LiLaP$_4$O$_{12}$ (#15) by hybrid DFT (HSE06) => calculated band gap 8.13 eV
Cu$_3$NbSe$_3$S (#160), electrons as charge carriers by r²SCAN + spin-orbit coupling => (S²σ/τ)_max at room temperature 14 ×10¹⁰ W/(m K² s), (S²σ/τ)_max at T = 600 K 32 ×10¹⁰ W/(m K² s), (S²σ/τ)_max at T = 900 K 41 ×10¹⁰ W/(m K² s)
N$_2$H$_9$InP$_2$O$_8$ (#43), mobile holes (h⁺) by r²SCAN + spin-orbit coupling (remark: The holes are so heavy that they may hop rather than move in bands, which the calculation assumes) => (S²σ/τ)_max at room temperature 8.5 ×10¹⁰ W/(m K² s), (S²σ/τ)_max at T = 600 K 8.7 ×10¹⁰ W/(m K² s), (S²σ/τ)_max at T = 900 K 8.5 ×10¹⁰ W/(m K² s)
Sr-Mg-Al-In compound Sr$_2$MgAlIn$_2$ (#8), uniaxially strained by +1.5% along [010] by PET-OMAD-S (machine-learned potential) => wavenumber of the lowest-lying optical phonon at the Brillouin zone centre (negative if imaginary) 78.51 cm⁻¹
MgBeS$_2$ (magnesium beryllium sulfide) (#122), Be vacancy by r²SCAN with HSE06 band edges (remark: further charges may be stable) => transition level (2+/0) above E$_v$ 0.85 eV, transition level (2+/0) below E$_c$ 3.33 eV, double acceptor level (-/2-) above E$_v$ 2.22 eV, double acceptor level (-/2-) below E$_c$ 1.96 eV
Rb$_3$K$_2$PuO$_6$ (rubidium potassium plutonium oxide) (#12) by DFT (r2SCAN) => electron effective mass along a direction 4° from [10−1] 23 mₑ, electron effective mass along a direction 3° from [101] 28 mₑ, electron effective mass along [010] 50 mₑ
La$_{40}$O$_{60}$ glass, Au interstitial, mean across sites by hybrid DFT (HSE06) (remark: this method missed its lab check; a learned potential made the glass) => vertical transition level (0 → -1) relative to the valence band maximum 3.56 eV, vertical transition level (0 → -1), depth below the conduction band minimum 1.17 eV, vertical transition level (-1 → 0) relative to the valence band maximum 0.40 eV, vertical transition level (-1 → 0), depth below the conduction band minimum 4.34 eV
Hf-Ti-Cr-Mn compound HfTiCr$_2$Mn$_2$ (#44), u: 5.6, j: 0.76, double counting: fixed, bands: pbesol, kelvin: 600 by PBEsol+DMFT at 600 K with U = 5.6 eV, J = 0.76 eV and a fixed double counting => magnetic-ion contribution to the states at the poorer edge of the DMFT gap (0 if there is no gap or a wide band sets it) 0.00 %
RbCl (rubidium chloride) (#194) by DFT (r2SCAN) => transverse sound velocity v$_t$ of the polycrystalline aggregate 1.670 km/s, θ$_D$ from the mean sound velocity 168.2 K; vs experiment: RbCl (Fm-3m): transverse speed of sound 1.66 km/s (at 298 K); RbCl (NaCl type, Fm-3m): Debye temperature 157 K (diffraction, from X-ray Debye-Waller factors)
Y-Pd-Cu compound YPdCu (#187) by DFT (r2SCAN) => zz component of the Y electric-field-gradient tensor in its principal axis system -1.70 ×10²¹ V/m², yttrium electric field gradient (EFG) asymmetry parameter 0.00, zz component of the Pd electric-field-gradient tensor in its principal axis system 5.53 ×10²¹ V/m², palladium electric field gradient (EFG) asymmetry parameter 0.00, magnitude of the Pd quadrupole coupling constant 88.2 MHz, position of the highest-frequency peak in the palladium NQR spectrum 26.5 MHz
BaLa2O2 (I4/mmm) by SCAN (remark: doubtful: it includes the strain energy of another functional's geometry) => E$_{form}$ -2.50 eV atom⁻¹
As_N at the In$_{0.25}$Ga$_{0.75}$N/GaN(0001) interface, sheet concentration of 2.85×10¹⁴ atoms/cm² by DFT (r2SCAN) => E$_{seg}$ (relative to bulk GaN) -0.46 eV, E$_{seg}$ (relative to bulk In$_{0.25}$Ga$_{0.75}$N) -0.15 eV, impurity transfer energy from bulk GaN to bulk In$_{0.25}$Ga$_{0.75}$N -0.31 eV, change in band lineup (In$_{0.25}$Ga$_{0.75}$N minus GaN) -0.13 eV
BaZnO$_2$(10-12)/LiAlSi(110), lattice match 2 by r²SCAN+rVV10 => work of separation W$_{sep}$ 2.07 J/m2, shortest distance across the interface 1.73 angstrom, interface dipole (ID) -1.09 eV
Pt(100)/PbS(100) interface by r²SCAN+rVV10 with HSE06 band edges (remark: this method failed a lab check: a barrier's change between two metals on one substrate) => p-SBH 0.433 eV
Ba$_3$Sn$_2$O$_7$ (barium tin oxide) (#10) by hybrid DFT (HSE06) => calculated largest energy gap near the Fermi level 3.473 eV, calculated gap between the highest occupied and lowest unoccupied levels 3.473 eV
KBeScTe$_3$ (potassium beryllium scandium telluride) (#63) by r²SCAN+rVV10 => effective mass of holes in the a direction 0.15 mₑ, hole mass parallel to the c-axis 1.0 mₑ, effective mass of holes in the b direction 2.3 mₑ
a-HfO$_2$ with an Y overlayer by DFT (r2SCAN) (remark: a learned potential made the glass) => vacuum work function of the separated metal slab 3.078 eV
Rb2CdPbTe4 (I-42m) by BLYP+D3 => E$_{form}$ -0.79 eV atom⁻¹
In$_2$GaPuI$_6$ (indium gallium plutonium iodide) (#146) by r²SCAN+rVV10 => abs(m$_{spin}$) on Pu (SOC) 4.76 Bohr magnetons
Mg-Zr compound Mg$_7$Zr$_2$ (#162) by DFT (r2SCAN) => Zr 4d contribution to N(E$_F$) in states per eV per Zr atom 1.24
NH$_4$AgMoS$_4$ (#82), mobile holes (h⁺) by r²SCAN + spin-orbit coupling (remark: The undoped crystal's own electrons and holes change the coefficient by 10 μV/K or more up to 10¹⁸ per cm³ at 900 K, and the second set's often at heavier doping and lower temperature too. Those values hang on the gap, and on giving electrons and holes the same relaxation time. r2SCAN usually makes a gap too narrow. HSE06 gives these bands a gap of 2.02 eV) => absolute Seebeck coefficient S(T = 300 K) at doping level N = 1e+18 cm⁻³ 722 μV K⁻¹, absolute Seebeck coefficient S(T = 300 K) at doping level N = 1e+19 cm⁻³ 524 μV K⁻¹, absolute Seebeck coefficient S(T = 300 K) at doping level N = 1e+20 cm⁻³ 325 μV K⁻¹, absolute Seebeck coefficient S(T = 300 K) at doping level N = 1e+21 cm⁻³ 126 μV K⁻¹
RbCeBeSe$_3$ (rubidium cerium beryllium selenide) (#11) by hybrid DFT (HSE06) => calculated min. direct gap 2.95 eV
La-Rh-In compound La$_{11}$Rh$_4$In$_9$ (#65), (110) slab by DFT (r2SCAN) => electron work function 2.84 eV
HfCrSb$_4$ (hafnium chromium antimonide) (#8) by DFT (r2SCAN) => E$_{form}$ -0.16 eV atom⁻¹
Ba$_5$PtSe$_4$ (barium platinum selenide) (#139), absolute temperature 300 K by r²SCAN+rVV10 => 50% thermal conductivity accumulation frequency at 100 nm grain size 59 cm⁻¹, 90% thermal conductivity accumulation frequency at 100 nm grain size 101 cm⁻¹
Y-Pt-Al compound Y$_2$Pt$_6$Al (#12) by DFT (r2SCAN) => nearest-neighbour Pt–Al distance 2.47 angstrom, nearest-neighbour Y–Pt distance 2.96 angstrom
Cs$_2$PaBr$_5$Cl (#107) by r²SCAN+rVV10 => E$_{form}$ -2.04 eV atom⁻¹
Ni-Hf compound NiHf (#166) by mBEEF => density of states within about 0.2 eV of the Fermi energy 0.633 states/eV per atom, ⟨v$_F$⟩ 4.836 10⁵ m/s, energy difference ΔE with respect to the P31m phase 261.0 meV per atom
Hf-Ru-Au compound Hf$_2$RuAu$_3$ (#99) by DFT (r2SCAN) => colour parameter L* 75, colour parameter a* 0.00, CIELAB b* -2, CIELAB chroma 2
K-Ag-Bi compound K$_5$AgBi$_2$ (#166) by r²SCAN+rVV10 => average QTAIM charge of K 0.72 e, average QTAIM charge of Ag -0.56 e, average QTAIM charge of Bi -1.52 e
NaBiO$_3$ (sodium bismuth oxide) (#201) by DFT (r2SCAN) => cell volume per atom 15.3 A^3/atom; vs experiment: NaBiO3 (R-3): volume 14.30 Å³/atom (diffraction)
MgZnSe$_2$ (magnesium zinc selenide) (#31), neutral Se vacancy, 2a site (0, 0.38, 0.26), Se-rich conditions by r²SCAN+rVV10 => ΔE$_f$ without atomic relaxation 4.72 eV, net moment change 0.0 Bohr magnetons